First-principles data

At the DFT (r2SCAN) level, a random substitutional alloy of Sc0.5Np0.5N (Fm-3m) shows a volume of 13.3 Å³ per atom.
At the DFT (PBEsol) level, AlInGaBAs4 (Pm) shows a volume of 21.4 Å³ per atom.
At the r2SCAN+rVV10 level, C16H16N2O4S (P21) shows a volume of 9.7 Å³ per atom.
According to DFT (r2SCAN), Sc5HfRh4 (P4/mmm) has a volume of 17.9 Å³ per atom.
At the PET-MAD-S 1.6+D3(BJ) (machine-learned potential) level, BeZnTeSe (Pmc2_1) shows a volume of 22.2 Å³ per atom.
At the DFT (PBEsol) level, Mg2Y3Sc (P4/mmm) (-1.5% uniaxial strain along [100]) shows a volume of 26.9 Å³ per atom.
At the r2SCAN+rVV10 level, HgInPSe (R3m) shows a volume of 27.0 Å³ per atom.
According to DFT (r2SCAN), In3GaSb4 (I-42m) has a volume of 33.5 Å³ per atom.
At the PBEsol+D3(BJ)-ATM level, Cs2NaInH6 (Fm-3m) (at 4.5 GPa) shows a volume of 14.0 Å³ per atom.
According to DFT (r2SCAN), a random substitutional alloy of Gd0.625Y0.375VO4 (I4_1/amd) has a volume of 13.6 Å³ per atom.
At the DFT (r2SCAN) level, Zr2Ir3Ga9 (Cmcm) shows a volume of 15.8 Å³ per atom.
According to PET-OMATPES (a learned potential that was trained on r2SCAN), at its own relaxed structure and not DFT's, AuI (P4_2/ncm) has a volume of 34.3 Å³ per atom. As measured, it has a volume of 32.48 Å³/atom (diffraction).